First-principles data

| compound | space group | system | experiment | functional | volume [Å³ per atom] |
|---|---|---|---|---|---|
| La3Al8C8 | No. 164 | - | - | r2SCAN | 14.4 |
| SrZnPBr | R-3m | - | - | r2SCAN+rVV10 | 25.6 |
| Dy3Fe2Si3 | No. 63 | - | - | r2SCAN | 18.7 |
| MgSO3 | P21/c | - | - | r2SCAN | 12.5 |
| LaPdZn | No. 62 | uniaxially strained by +2% along [001] | - | HSE06 | 22.0 |
| ZrMoGe | Pnma | - | - | PBEsol | 17.1 |
| Hf2Pd3Pt3 | No. 47 | - | - | r2SCAN | 15.9 |
| pyrite-type CdSe2 | - | - | - | r2SCAN+rVV10 | 24.4 |
| Ga2Al2N3P | No. 156 | (0001) biaxial strain, ε = +1.6% | - | r2SCAN | 13.1 |
| RhIn1−xGax (x = 0.767) | No. 221 | random solid solution | - | r2SCAN | 14.2 |
| C16H10N4 | No. 5 | - | volume 9.84 Å³/atom (163 K, diffraction) | r2SCAN+rVV10 | 9.2 |
| Ag2ScF5 | No. 71 | - | - | r2SCAN+D3(BJ)-ATM | 14.2 |
| CrPtF6 | P-1 | spins ferromagnetic | - | PBEsol | 12.3 |
| ZrRuSi | No. 62 | uniaxially strained by -1.2% along [001] | unstrained ZrRuSi (P-62m): volume 15.78 Å³/atom (diffraction) | r2SCAN | 16.1 |
| Ta4MoPd | No. 123 | - | - | EAM (force field) | 17.5 |
| Na2Bi2O2SSe | No. 99 | - | - | r2SCAN+D3(BJ) | 18.8 |
| Y3PdO | No. 62 | - | - | r2SCAN | 20.7 |
| SrGaF5 | No. 15 | - | - | PBEsol | 15.7 |
| TaCo3Al2 | No. 123 | - | - | N12 | 12.0 |
| Tl2O | No. 166 | - | volume 22.51 Å³/atom (diffraction) | r2SCAN | 23.8 |
| Nb4Se3S5 | No. 8 | - | - | r2SCAN+D3(BJ) | 20.4 |
| Sr3InO | Pm-3m | - | - | AM05 | 27.7 |
| Cs2Pb2I5Br | Amm2 | - | - | r2SCAN+rVV10 | 46.0 |
| InTa2N2 | Amm2 | - | - | r2SCAN | 13.7 |
| Co2AlGe2 | No. 164 | - | - | r2SCAN | 13.2 |
| Ba2MgIn | No. 63 | - | - | r2SCAN | 38.7 |
| NaBaSF | P4/nmm | - | - | PBEsol | 21.9 |
| Hf3N4 | No. 166 | - | Hf3N4 (I-43d): volume 10.75 Å³/atom (diffraction) | mBEEF | 11.8 |
| InGeO3 | No. 162 | - | - | r2SCAN | 14.6 |
| Mg4Pt3Ag | No. 166 | - | - | r2SCAN | 16.0 |
| Gd2NH3 | No. 224 | - | - | HSE06 | 12.9 |
| SrSi9 | No. 166 | - | - | r2SCAN | 21.2 |